First-principles data

At the HSE06 level, RbGeCl3 in P21/m shows a calculated bandgap energy of 4.6 eV. As measured, it has an optical gap of 3.9 eV (powder, UV-visible absorption edge).
At the r2SCANh level, Na3LiSn2O6 in C2/m shows a calculated bandgap energy of 4.6 eV.